Calculated properties

According to r2SCAN+U, orthorhombic IrFe₂O₆ [Pnn2] has a largest atom-resolved magnetic moment of 3.87 μB, a saturation magnetisation μ_0M_s of 0.00 T and an energy of the lowest non-ferromagnetic order relative to the ferromagnetic state of -1 meV per magnetic atom.
At the HSE06 level, HgIBr [Cm] shows a calculated minimum direct band gap of 3.09 eV. In the lab, HgIBr (alloy, Cmc21) shows a band gap of 2.7 eV (approximate absorption edge from UV-vis diffuse reflectance).
At the HSE06 level, chalcopyrite ZnSiAs2 [I-42d] shows a calculated minimum direct band gap of 1.75 eV. In experiments on it, the smallest direct gap is 2.13 eV (chalcopyrite, 300 K, A transition, pseudodirect material).
At the PBE level, K3AuSe2 [R-3c] shows a crystal density of 3.62 g/cc, a decomposition energy ΔEd (compound minus competing phases) of -62 meV atom⁻¹ and a cohesive energy of 2.81 eV per atom.
According to r²SCAN, Ca2YbTaO6 [P21/c] has a largest atom-resolved magnetic moment of 0.94 μB and a saturation magnetisation μ_0M_s of 0.00 T.
At the PET-MAD-S 1.6 (machine-learned potential) level, tetragonal RuLaSi [P4/nmm] shows a volume per atom of 21.5 Å3/atom. When it is measured, the volume is 20.92 Å³/atom (diffraction).
According to r²SCAN, TlSn4SbO12 [P21212] has an effective mass of electrons of 0.19 mₑ.
At the r2SCAN+D3(BJ) level, trigonal Au₃CsPCl [P3m1] (remark: doubtful: it relaxed to a cell whose proportions differ from the given one's by over 8%) shows a mh* (harmonic average over directions) of 0.327 mₑ.
According to optB88-vdW, tetragonal PtAg [P4/mmm] (remark: doubtful: the cell and its end members may not have kept one structure) has a mixing energy relative to Pt and Ag in the Fm-3m structure of 59.73 meV atom⁻¹.
At the HSE06 level, rhombohedral Mg₂NaKH₃F₃ [R-3m] shows a calculated band gap Eg of 5.84 eV.
According to PBEsol, orthorhombic BaGe [Cmcm] (using the BaSi cell parameters) (remark: doubtful) has a ρ(300 K) of 64.7 μΩ·cm.
According to r²SCAN, GdC6 [P6/mmm] has a largest atom-resolved magnetic moment of 7.08 μB, a saturation magnetisation μ_0M_s of 0.00 T, a magnitude of the spin polarisation P at the Fermi energy of 0.0 % and an energy of the lowest non-ferromagnetic order relative to the ferromagnetic state of -31 meV per magnetic atom.
At the PBEsol level, cubic Pt [Fm-3m] (under 10 GPa) shows a cell parameter a of 3.875 Å, a crystal density of 22.26 g/cc, an average distance from each atom to its closest neighbor of 2.740 Å, a shortest bond length from Pt to its first coordination sphere of 2.740 Å, a first-shell Pt bond distance (max.) of 2.740 Å and a volume strain εV of -3.127 %. In the lab, Pt (Fm-3m) at ambient pressure shows a density of 21.4 g/cm³ (at STP). In the lab, Pt (cubic, Fm-3m) at ambient pressure shows a = 3.923 Å (300 K).
According to PBEsol, tetragonal PbTiO3 [P4mm] (remark: doubtful) has a compression modulus of 81 GPa. In the lab, it shows a bulk modulus of 88 GPa (tetragonal perovskite, single crystal, Brillouin light scattering).
According to r²SCAN, hexagonal V₂TaB₆ [P6/mmm] has a net magnetization of 0.00 μ_B/atom.
At the PBEsol level, hexagonal NbNaS₂ [P6₃/mmc] (-1% [0001] uniaxial strain) shows a minimum optical phonon frequency ω_min at the Γ point (imaginary modes negative) of 54.93 1/cm, a lattice thermal conductivity at 300 K, averaged over x, y and z of 14.45 W/m·K, a κ_lat ⊥ c at 300 K of 19.19 W/m·K, a κL along the c axis at 300 K of 4.962 W/m·K and a mean κ_lat of the monoisotopic crystal at T = 300 K of 14.52 W/m·K.
According to r2SCAN+rVV10, hexagonal Ni₂Y₂I [P6₃/mmc] has a crystal density of 6.16 g/cc, a decomposition energy ΔEd (compound minus competing phases) of 2 meV atom⁻¹, a cohesive energy of 4.71 eV per atom and a density of states at the Fermi level of 0.84 per eV per atom.
According to r²SCAN, rhombohedral Au₂LaK₂Se₂ [R-3m] has a formation enthalpy of -1.29 eV per atom.
According to revPBE, cubic ordered Ba₀.₇₅Sr₀.₂₅ [Fm-3m] has a compression modulus of 20 GPa.
At the r²SCAN level, rhombohedral GaBAsSb [R3m] shows an effective mass of electrons of 0.30 mₑ.
At the HSE06@PBE level, tetragonal NbLaO₄ [I4₁/a] shows a calculated band gap Eg of 6.18 eV. In experiments on NbLaO4 (monoclinic fergusonite, C2/c), the band gap is 4.35 eV (powder, UV-vis diffuse reflectance).
According to PBEsol, orthorhombic Sn₈AuSb [C222] has a formation enthalpy of -0.02 eV per atom.
At the r2SCAN+U level, monoclinic CrAlF₅ [C2/c] shows a formation enthalpy of -3.37 eV per atom.
At the r²SCAN level, cubic HgCuZr₂ [Fm-3m] shows a crystal density of 9.43 g/cc, a cohesive energy of 4.03 eV per atom and a density of states at the Fermi level of 0.72 per eV per atom.